Computed values

1. Cs2ThCl6 [P-3m1]: r²SCAN+rVV10 square root of the per-axis mean-square displacement (MSD) of Cs at 298 K 0.169 Å, square root of the per-axis mean-square displacement (MSD) of Th at 298 K 0.129 Å, square root of the per-axis mean-square displacement (MSD) of Cl at 298 K 0.182 Å
2. In₄N₃As [Pmm2]: DFT-PBEsol D(E) averaged from about 0.2 eV below to about 0.2 eV above EF 0.111 states/eV per atom
3. KRh₂P₂ [I4/mmm]: DFT (r2SCAN) G 37.0 GPa, E-modulus 92.2 GPa, Poisson coefficient 0.25, calculated density 5.09 g cm⁻³, bulk modulus B 50.2 GPa, universal anisotropy index A^U 3.2
4. NbW₂Al [P4/mmm], P4/mmm order with 33% unlike pairs: hybrid DFT (HSE06) (remark: doubtful: it includes the strain energy of another functional's geometry) ΔE vs. I4/mmm order -109.3 meV atom⁻¹
5. cubic perovskite YAlO3 [Pm-3m]: SevenNet-l3i5 (machine-learned potential) mean atomic volume 10.3 Å³ per atom [experiment: YAlO3 (P63/mmc): volume 12.34 Å³/atom (diffraction)]
6. ordered MgIn₁.₇₅Al₀.₂₅ [P-3m1]: DFT (r2SCAN) free-carrier plasma energy without interband screening 7.37 eV, smallest principal value of unscreened ħω_p 5.53 eV, lowest plasmon energy ħω_pl 11.46 eV, plasmonic figure of merit −ε′/ε″ at 633 nm 1.4, absorptance averaged over the solar spectrum in the opaque limit 16 %, visible light transmittance of a 10 nm film 12 %
7. Mo2IrZn [P4/mmm]: DFT-PBEsol D(E) averaged from about 0.2 eV below to about 0.2 eV above EF 0.860 states/eV per atom, avg. Fermi velocity vF 3.824 10⁵ m/s, Hill-averaged shear modulus GH 67.35 GPa, modulus of elasticity (Hill average) 185.9 GPa, elastic modulus C11 301.3 GPa, elastic modulus C12 260.7 GPa
8. MnPtSnO6 [P42nm]: r²SCAN+U average self-force constant of Mn 399 N/m, average self-force constant of Pt 665 N/m, average self-force constant of Sn 429 N/m, average self-force constant of O 264 N/m
9. Ag₂HgSiSeTe₃ [Cm]: hybrid DFT (HSE06) frequency of the lowest Γ-point optical mode (negative values denote imaginary frequencies) 24.29 cm⁻¹
10. film of cubic YSe (100) on fcc Cu (110), lattice match 4: r²SCAN+rVV10 ideal work of separation 1.69 J/m^2, d_min (film–substrate) 2.65 Å, junction contact potential -1.72 eV
11. WRu₄NiAl₂ [R-3m], +2.4% biaxial strain in the (10-10) plane, other dimensions held: PBEsol+DMFT calculated energy gap 0.00 eV
12. Ag₂CuFeO₄ [P2/m]: r²SCAN+U rms displacement of Fe along the a axis at 298 K 0.071 Å, root mean square displacement (RMSD) of Fe along the crystallographic b axis at 298 K 0.070 Å, 298 K rms displacement ⟨u_c²⟩^(1/2) of iron atoms 0.084 Å, rms displacement of O along the a axis at 298 K 0.080 Å, root mean square displacement (RMSD) of O along the crystallographic b axis at 298 K 0.082 Å, 298 K rms displacement ⟨u_c²⟩^(1/2) of oxygen atoms 0.078 Å